Simulation summary

| Formula | Symmetry | Case | Functional | Remark | Result | experimental value |
|---|---|---|---|---|---|---|
| Bi2CdGeO6 | Pbcn | - | r2SCAN meta-GGA | - | field gradient Vzz (Bi) -50.8 ×10²¹ V/m²; field gradient's asymmetry (Bi) 0.55; quadrupole coupling size (Bi) 518 MHz; highest NQR line (Bi) 84.2 MHz; field gradient Vzz (Cd) -8.66 ×10²¹ V/m²; field gradient's asymmetry (Cd) 0.23 | - |
| BaCo4Sb2O12 | No. 87 | - | r2SCAN+U | - | mean electron mass 2.60 m_e | - |
| cesium manganese iodide | No. 194 | - | HSE06 hybrid DFT | - | sizes of the largest moments within atomic spheres (Mn) 4.60 μB | ordered moment = 3.7 μB (powder, for Mn, neutron diffraction) |
| CoPt2Cu | P4/mmm | - | optPBE-vdW | - | net moment 0.63 μB/atom | - |
| rubidium hydrogen sulfide | No. 63 | - | MS1 | doubtful: it includes the strain energy of another functional's geometry | energy of formation -0.88 eV/atom | RbHS (R-3m): formation enthalpy = -268.2 kJ/mol (298 K) |
| tin sesquioxide | No. 148 | - | r2SCAN+rVV10 and r2SCAN | - | electron Frohlich coupling 1.87; electron polaron binding 123 meV; electron polaron mass 1.5 m_e; hole Frohlich coupling 1.48; hole polaron binding 98 meV; hole polaron mass 0.89 m_e | - |
| rocksaline MgWN2 | - | - | HSE06 hybrid DFT | - | theoretical band gap 1.61 eV | - |
| Rh2CdGe | No. 123 | - | r2SCAN meta-GGA | - | volume 15.1 Å³/atom | - |
| Pd4Pt2Cu3 | No. 12 | - | r2SCAN meta-GGA | - | interband ε2 (3 eV) 11; interband ε2 (5 eV) 5.4 | - |
| KAcCl4 | No. 166 | - | DFT (PBEsol) | - | energy relative to the P4/mmm order 23.11 meV/atom | - |
| HoCrTeO6 | P-31c | at 600 K | r2SCAN+U | - | frequency below which heat is carried (50%) 71 cm-1; frequency below which heat is carried (90%) 255 cm-1 | - |
| NiV2Te2O10 | No. 2 | (001) surface, O termination above O and V, from the bulk band edges | r2SCAN+U | - | surface electron affinity 4.37 eV | - |
| TiPdNiAl | No. 187 | - | RPA@r2SCAN | - | energy of formation -0.58 eV/atom | - |
| CaAl2 | No. 191 | - | r2SCAN meta-GGA | - | ratio of the second-greatest to the greatest of the three principal plasma energies 0.73; share of sunlight that a flat surface absorbs 39 %; plasmonic quality −ε1/ε2 at 1064 nm 1.09; reflectance at 1064 nm 53 %; contrast of the reflectance between polarisations at 1064 nm 59 points | - |
| V3Mo2B6 | No. 65 | - | r2SCAN meta-GGA | - | energy of formation -0.73 eV/atom | - |
| Y3RhAu | No. 14 | - | r2SCAN meta-GGA | - | states at Fermi level with spin-orbit coupling 0.72 per eV per atom | - |
| V5WCr4 | P4/mmm | - | r2SCAN meta-GGA | - | energy of formation 0.02 eV/atom | - |
| NaV3O7 | C2 | - | r2SCAN+U | - | hole mass (along b) 2.0 m_e; hole mass (at 3° from [101]) 2.5 m_e; hole mass (at 20° from [10−1]) 6.5 m_e | - |
| Y4Ag3 | No. 139 | - | r2SCAN meta-GGA | - | mean interband ε2 from 800 to 2500 nm 24 | - |
| Ca3Si9B36C | No. 160 | - | r2SCAN meta-GGA | - | electron density of states mass 1.1 m_e; effective density of conduction states at 300 K 2.9e+19 per cm³; distance to the next conduction band 0.34 eV; hole mass 0.87 m_e; hole density of states mass 1.9 m_e; effective density of valence states at 300 K 6.7e+19 per cm³ | - |
| YPd2Bi | No. 123 | P4/mmm order with 67% unlike pairs | PBEsol+DMFT | - | largest lasting moment of a d shell in the paramagnet 0.012 μB; largest instantaneous moment of a d shell 0.688 μB; mass enhancement of the quasiparticles 1.013 | - |
| NbOF | No. 2 | - | r2SCAN meta-GGA | - | net moment 0.00 μB/atom | - |
| Pd6Au5In | No. 65 | - | r2SCAN meta-GGA | - | states at Fermi level with spin-orbit coupling 0.30 per eV per atom | - |
| ytterbium(II) iodide | No. 62 | on the lattice of EuI2 | DFT (PBEsol) | doubtful | mean distance to the nearest neighbour 3.186 Å | - |